Simulation summary

Measurements on Mg2Sn (Fm-3m) find a Debye temperature of 340 K (from elastic constants, from measured elastic constants).
Q: What does GGA-PBE give for antifluorite magnesium stannide in Fm-3m, no. 225 (remark: doubtful: differences from other cells or methods may come from unequal k-meshes, smearings or other settings)?
A: The longitudinal wave speed c$_{L}$ in a polycrystal is 4.716 km/s, the transverse sound velocity v$_{t}$ of the polycrystalline aggregate is 2.801 km/s and the Debye temperature Θ$_{D}$ from the average sound velocity is 310.8 K.

Task: estimate the r²SCAN result for orthorhombic Cu$_{2}$KS$_{2}$ in Pnnm, no. 58.
Answer: smallest principal plasma frequency ħω_p 0.87 eV, planar-surface α$_{s}$ 75 % and intermediate principal plasma energy normalized to the largest 0.48

Q: What does HSE give for monoclinic Au$_{2}$Bi$_{2}$CuK$_{3}$ in C2/m, no. 12?
A: The calculated minimum direct band gap is 1.29 eV.

Q: What does GGA-PBE give for trigonal Ga$_{6}$Nb$_{6}$Ni$_{7}$ in P3m1, no. 156?
A: The formation energy per atom is -0.35 eV atom⁻¹.

Experiment gives ZrO2 (Fm-3m) a density of 5.89 g/cm³ (cubic, single crystal). Experiment gives ZrO2 (monoclinic, P21/c) a cohesive energy of 7.562 eV per atom (0 K).
Q: What does GGA-PBE give for cubic ZrO2 in Fm-3m?
A: The D$_{calc}$ is 6.11 g cm⁻³, the energy relative to competing phases is 71 meV per atom and the atomisation energy per atom is 7.50 eV atom⁻¹.

In the lab, CaCO3 (R-3c) shows a thermal conductivity of 3.6 W/(m K) (calcite, 298 K, average of literature measurements, mostly 20-35 C), a thermal conductivity of 4.6 W/(m K) (calcite, single crystal, in the basal plane, 273 K) and a thermal conductivity of 5.526 W/(m K) (calcite, along c).
Q: What does PET-OMAD-S (machine-learned potential) give for calcite calcium carbonate in R-3c, no. 167?
A: The Tr(κ$_{L}$)/3 at 300 K is 3.078 W m⁻¹ K⁻¹, the κ$_{ph}$(300 K) perpendicular to the c axis is 3.053 W m⁻¹ K⁻¹, the lattice thermal conductivity in the c direction at 300 K is 3.126 W m⁻¹ K⁻¹ and the average lattice thermal conductivity of the isotopically pure crystal at 300 K is 3.092 W m⁻¹ K⁻¹.

Task: estimate the r²SCAN result for tetragonal O$_{2}$SSeTh$_{2}$ in P4/nmm, no. 129.
Answer: formation energy per atom -3.29 eV atom⁻¹

Task: estimate the PET-OMAD-S (machine-learned potential) result for B3 beryllium sulphide.
Answer: cell volume per atom 14.2 Å^3/atom

Task: estimate the r2SCAN+rVV10 with independent particles and HSE06's gap, where absorption reaches 1 per μm result for orthorhombic K$_{4}$SeTe$_{3}$Zr in Pnma, no. 62.
Answer: photon energy at which the absorption coefficient reaches 1 μm⁻¹ 3.17 eV

Q: What does GGA-PBEsol give for ZnIn2Te4 in I-4?
A: The formation energy per atom is -0.32 eV atom⁻¹.

Task: estimate the r²SCAN result for orthorhombic InS in Pnnm.
Answer: hole effective mass in the heaviest direction 0.87 m_e, energy separation to the next band at the valence band maximum 0.97 eV, minimum interband spacing to the next-higher band over near-edge electron states 0.64 eV, minimum energy spacing between the highest and second-highest valence bands near the band edge 0.57 eV and limited conduction-band density-of-states mass m$_{d}$ from r²SCAN 0.48 m_e

Q: What does r²SCAN give for cubic GdH$_{6}$MnOs in F-43m, no. 216?
A: The net magnetization is 0.33 μ_B/atom.